DFT results

formula, space group, system, theory, remark, result, experimental value
bilayer CuBiP2Se6 (group 148), -, -, r2SCAN+rVV10, -, normal stiffness 44.4 GPa/nm; shear stiffness 14.2 GPa/nm; gap between the layers' outermost nuclei 3.213 Å, -
Cu5ZnAl2, #65, -, rMS-RPBEl, -, density of states within about 0.2 eV of the Fermi level 0.206 states/eV per atom, -
wurtzite InP, P63mc, -2.4% biaxial strain in the (11-20) plane, CHGNet 0.3.0 (machine-learned potential), -, volume 26.0 Å³ per atom, unstrained InP (F-43m): volume 25.27 Å³/atom (diffraction)
KTaCl6, #15, -, r2SCAN+rVV10, -, elastic constant (C46) -2.7 GPa, -
ZrNi, #51, -, r2SCAN, -, formation energy -0.38 eV per atom, ZrNi (Cmcm): formation enthalpy -101 kJ/mol (by direct synthesis calorimetry)
TiAl3(112) contact to Ta2O5(100), -, -, r2SCAN+rVV10 with HSE06 band edges, this method failed a lab check: a barrier's change between two metals on one substrate, electron barrier 0.344 eV; hole barrier 4.34 eV, -
ordered In0.875Al0.125P, #216, "Al diffusion via vacancies, ion charge: 3, path: the easiest", r2SCAN+rVV10 on a learned potential's paths, -, migration barrier by its own sites alone 4.69 eV, -
P4/mmm MnGa(001) on P4/nmm BiOCl(001), -, -, r2SCAN+rVV10, -, shortest distance across 2.92 Å, -
Nb12P7, #174, -, r2SCAN, -, "electrons per atom (filled shells, Nb 4d) 4.4; band centre from the Fermi level (filled shells, Nb 4d) -2.90 eV; electrons per atom (filled shells, P 3p) 3.5; band centre from the Fermi level (filled shells, P 3p) -4.89 eV", -
ErAc2ScO6, P21/c, -, r2SCAN, -, formation energy -3.81 eV per atom, -
Ag5SbO5, #12, -, r2SCAN, elastically unstable, elastic constant (C46) -6.7 GPa, -
LaVN3, #1, -, r2SCAN, signs depend on the cell's orientation, piezoelectric strain coefficient (d11) 4.9 pC/N; piezoelectric strain coefficient (d12) -6.1 pC/N; piezoelectric strain coefficient (d13) 4.9 pC/N; piezoelectric strain coefficient (d14) -5.2 pC/N; piezoelectric strain coefficient (d15) -16.4 pC/N; piezoelectric strain coefficient (d16) 20.4 pC/N, -
Ba2P2Se6, P21/c, "N on Se's site, site 4e at 0.15 0.2 0.96", r2SCAN+rVV10 with HSE06 band edges, -, zero phonon line (electron capture at charge 0) 2.23 eV; relaxation energy (electron capture at charge 0) 0.79 eV; mean phonon energy (electron capture at charge 0) 40 meV; classical barrier to nonradiative capture (electron capture at charge 0) 0.66 eV; emission peak if radiative (electron capture at charge 0) 1.44 eV; emission width at 300 K (electron capture at charge 0) 0.52 eV, -
Ru5Pt4, I4/mmm, -, PBEsol+DMFT, -, largest lasting moment of a d shell in the paramagnet 0.133 μB; largest instantaneous moment of a d shell 1.596 μB; mass enhancement of the quasiparticles 1.169, -
CaC4Se4, #141, -, PBEsol, doubtful, mean electronic relative permittivity 8.487; long-wavelength refractive index (mean over directions) 2.913, -
rock-salt YS, Fm-3m, "Cl substituting for S, 1 in 16", PBEsol, -, substitution energy 1.54 eV, -
HfZrS2Se2, #11, "neutral Zr on the Hf site, 24-atom host supercell, chemical potentials taken from the elemental phases", rVV10, -, formation energy -0.07 eV, -
LuP2O4Cl, P4/mmm, -, r2SCAN, -, volume 12.7 Å³ per atom, -
FeAs2, Pnnm, -, r2SCAN, -, volume 15.0 Å³ per atom, volume 15.19 Å³/atom (diffraction)
Sr3Rh2Ga2, Pbcm, -, r2SCAN, -, computed band gap 0.00 eV, -
SiTe2, P21/c, -, r2SCAN+rVV10, -, layer electron affinity 3.68 eV; layer thickness between outermost nuclei 6.50 Å; layer spacing in the crystal 6.56 Å; shortest contact between layers 3.74 Å, -
Hf3Ge2(110) deposited on Al2TiO5(010), -, -, r2SCAN+rVV10, -, shortest distance across 2.20 Å; interface dipole -0.33 eV, -
MnRh2IrS8, #10, -, HSE06, -, computed band gap 0.00 eV, -
PtCuAg, #156, -, r2SCAN, -, mean interband ε2 from 800 to 2500 nm 33, -
Ge2TeSe, P2/m, -, HSE06, -, computed band gap 0.34 eV, -
famatinite Cu3SbS4, I-42m, -, r2SCAN, -, shear modulus 30 GPa; Young's modulus 80 GPa, -
Sr2DyNbO6, #14, La dopant on a Sr site, r2SCAN with HSE06 band edges, further charges may be stable, zero phonon line (hole capture at charge 0) 4.33 eV; relaxation energy (hole capture at charge 0) 0.89 eV; mean phonon energy (hole capture at charge 0) 77 meV; lower bound on the Huang Rhys factor (hole capture at charge 0) 11.7; classical barrier to nonradiative capture (hole capture at charge 0) 3.30 eV; emission peak if radiative (hole capture at charge 0) 3.43 eV, -
Rb3BS3, #14, (1 0 -1) face, r2SCAN+rVV10, -, surface energy 0.28 J/m², -
LiNd5S8, #82, -, r2SCAN, -, hole mass (in the ab plane) 0.82 m_e; hole mass (along c) 3.6 m_e, -
Mg2Cu2BiSb, P-4m2, -, r2SCAN, -, density 6.814 g/cm³; mean distance to the nearest neighbour 2.703 Å; lattice constant a 4.435 Å; lattice constant c 12.55 Å; mean distance from the Mg site to its 4 nearest neighbours 2.717 Å, -
Ti3Te4, C2/m, -, r2SCAN, -, volume 24.3 Å³ per atom, -
B4PAsSb2, #38, (010) in-plane biaxial strain of -0.75%, LDA, -, computed band gap 0.67 eV, -